DFT results

[DFT-r2SCAN] Eu2 Hf2 O5 S2 (space group I4/mmm): volume per atom = 17.0 Å3/atom
[DFT-r2SCAN] I1 In1 Li1 (space group C2/m): volume per atom = 33.5 Å3/atom
[r2SCAN+rVV10] Bi2 Pb1 S4 (space group R-3m): volume per atom = 26.2 Å3/atom; vs measured: Bi2 Pb1 S4 (Pnma): volume = 25.03 Å³/atom (diffraction)
[vdW-DF2] Cs2AgBiBr6 (space group Fm-3m), at 3 GPa: volume per atom = 35.5 Å3/atom
[HSEsol] Te2Cl (space group C2/m): volume per atom = 32.0 Å3/atom
[r2SCAN+U] Be1 F6 Ni1 (space group R-3): volume per atom = 9.2 Å3/atom
[r2SCAN+U] Cr2 Mn1 O6 (space group P2_1): volume per atom = 9.4 Å3/atom
[r2SCAN+rVV10] Ca1 Pd1 Sb1 (space group Pnma): volume per atom = 22.3 Å3/atom
[DFT-r2SCAN] B2 Ba1 C6 (space group Fmm2): volume per atom = 13.4 Å3/atom
[r2SCAN+rVV10] Cl3 Li1 Tl2 (space group Cmcm): volume per atom = 25.9 Å3/atom
[vdW-DF3-opt2] Ge1 In1 Se3 (space group P-31m): volume per atom = 25.6 Å3/atom
[DFT-r2SCAN] Cl3 F1 In1 K1 (space group Pmmn): volume per atom = 28.1 Å3/atom
[DFT-r2SCAN] wurtzite AlN (space group P63mc): volume per atom = 10.4 Å3/atom; vs measured: volume = 10.43 Å³/atom (diffraction)
[DFT-r2SCAN] Co1 Ni1 Si4 (space group R-3m): volume per atom = 12.6 Å3/atom
[DFT-PBEsol] Ga4As3N (space group P-43m): volume per atom = 19.4 Å3/atom
[DFT-PBEsol] H2 Se1 Si1 (space group P4/mmm): volume per atom = 13.5 Å3/atom